Formula & Symmetry & Case & Method & Remark & Result & expt. \\
\hline
hexagonal AlN(11-20) with a HfO2(010) (Pbca) overlayer & - & - & r²SCAN+rVV10 with HSE06 band edges & - & valence band discontinuity ΔEv (positive if higher in HfO2) -0.97 eV; conduction band discontinuity ΔEc (positive if higher in HfO2) -0.61 eV & - \\
Ba4Zr3PbO12 & #229 & - & PBEsol & - & conduction-band effective mass 0.37 m_e & - \\
monoclinic TaAs2(20-1)/tetragonal PdSe(100) interface & - & - & r²SCAN+rVV10 & this method failed a lab check: work of separation & separation work 1.50 J/m^2 & - \\
LaBiSnO6 & #163 & - & HSE06 & - & calculated band gap 3.62 eV & - \\
SrCu3Ru4O12 & #204 & - & r2SCAN & - & normalized volume derivative of the magnetic moment, (V/M)(dM/dV) 0.85; bulk modulus B 234 GPa & - \\
Ba3SrCa2Mo2O12 & #115 & - & r2SCAN & - & max. electronic part of the linear EO coefficient r 0.06 pm/V & - \\
SrRuTeO6 & #163 & - & PBEsol & - & formation energy from the elements -1.64 eV per atom & - \\
HfZr3O8 & P-1 & (112) surface & G₀W₀@r²SCAN, with the vacuum from r²SCAN & - & EA (G0W0, most stable surface) 2.48 eV; ionisation energy of the most stable surface (G₀W₀) 8.17 eV & - \\
Ga8As7P & #216 & - & r2SCAN & - & high-frequency relative permittivity 11.3; vibrational part of the static dielectric constant 1.98; real part of the refractive index 3.36; birefringence 0.000; reflectance R (hν < Eg) 0.293; optical polarizability 66.3 Å³ per formula unit & GaAs0.875P0.125 (alloy): refractive index 3.35 (polycrystal, at 1030 nm, 87 K, Se- or Te-doped, n~1e18 cm-3); GaP0.125As0.875 (alloy): electronic permittivity 10.231 (single crystal, 87 K, infrared optical measurement) \\
FeCo2AlC & #123 & -1% equibiaxial strain in (100) & HSE06 & doubtful: the reference from which the result counts may be unsound & min. optical phonon freq. at Γ (imag. as negative) 20.56 cm⁻¹ & - \\
CdZnSeS & P3m1 & - & r2SCAN & - & calculated minimum direct band gap 1.70 eV & Cd0.5Zn0.5S0.5Se0.5 (wurtzite, P63mc): band gap 2.43 eV (film, 300 K, optical transmission) \\
Cs2MnF5 & P4/mmm & - & r²SCAN+U & - & shear modulus of elasticity 13 GPa; tensile modulus 33 GPa & - \\
Ba8P5H & I-4 & - & r²SCAN+rVV10 shifted to the HSE06 gap & - & refractive index perpendicular to the c axis at 589 nm 3.56; refractive index at 589 nm for light polarized along c 4.00 & - \\
Nb5N6 & P63/mcm & - & r2SCAN & - & plasma energy ħω_p 2.74 eV; Fermi velocity vF (rms) 2.72 ×10⁵ m/s; ρλ 18.7 ×10⁻¹⁶ Ω m²; smallest principal plasma frequency 2.64 eV; plasma frequency along the direction where it is highest 2.95 eV; product of resistivity and electron mean free path along the most favourable axis 15.6 ×10⁻¹⁶ Ω m² & - \\
thallium bismuth disulfide & #166 & under 2 GPa & r²SCANh & - & calculated lowest direct band-gap energy E_dir 0.918 eV & TlBiS2 (R-3m) at ambient pressure: band gap 0.4 eV \\
CHI3 & P63 & at 3 GPa & HSE06+D3 & - & calculated band gap 2.76 eV & - \\
ZnPtRh2O6 & #65 & - & r2SCAN & - & reflectance at 450 nm 32 %; reflectance at 550 nm 29 %; reflectance at 633 nm 22 %; reflectance at 650 nm 21 % & - \\
Li2Hg2SnSe5 & #5 & temperature: 300 & Boltzmann equation in PET-MAD, on a structure that the potential relaxed and DFT didn't & - & relative weight of the Wigner coherence term in κ_lat at 300 K (BTE with an ML interatomic potential) 19.45 %; four-phonon scattering fraction for heat-carrying phonons at 300 K (BTE, MLIP) 30.2 %; mean free path above which phonons carry half of the heat at 300 K (Boltzmann transport, machine-learned potential) 19.9 nm; BTE-calculated a-axis lattice thermal conductivity κL at T = 300 K using a machine learning potential (MLP) 0.49 W m-1 K-1; MLIP-based phonon thermal conductivity in the b direction at 300 K from Boltzmann transport theory 0.46 W m-1 K-1; κL along c at 300 K (MLIP-BTE) 0.45 W m-1 K-1 & - \\
CuPt-ordered Ga2AsP & - & arsenic on the gallium site, at (0, 0, 0), Wyckoff 3a & r²SCAN with HSE06 band edges & - & (2+/1+) double donor level above the valence band 0.59 eV; (2+/1+) double donor level below the conduction band 1.26 eV; (1+/0) donor level above the valence band 0.98 eV; (1+/0) donor level below the conduction band 0.88 eV; (0/1-) acceptor level above the valence band 1.82 eV; (0/1-) acceptor level below the conduction band 0.04 eV & - \\
Sc3TiNi4 & #123 & - & r2SCAN & - & bulk modulus 127 GPa & - \\
Sr4AsPCl2 & P2/m & - & r²SCAN+rVV10 & - & electron occupation of the 3p subshell per chlorine atom 5.8; occupied Cl 3p band center relative to the valence band maximum -5.08 eV & - \\
In2Te2S & #109 & - & HSE06 + SOC & - & undoped thermopower at 900 K with ∇T along a 348 μV K⁻¹; Sc (undoped, 900 K) -892 μV K⁻¹ & - \\
Sc2MnGeSi & #12 & - & r2SCAN & - & plasma energy ħω_p 1.27 eV; Fermi velocity vF (rms) 1.68 ×10⁵ m/s; ρλ 58.5 ×10⁻¹⁶ Ω m²; smallest principal plasma frequency 1.12 eV; plasma frequency along the direction where it is highest 1.50 eV; product of resistivity and electron mean free path along the most favourable axis 41.7 ×10⁻¹⁶ Ω m² & - \\
zinc-blende ZnSe & #216 & zinc divacancy & HSE06 & v_Zn–v_Zn(0) can rearrange into a lower defect; the host may rearrange around v_Zn–v_Zn(0); v_Zn–v_Zn can rearrange into a lower defect & total magnetization for charge state q = 0 0 Bohr magnetons & - \\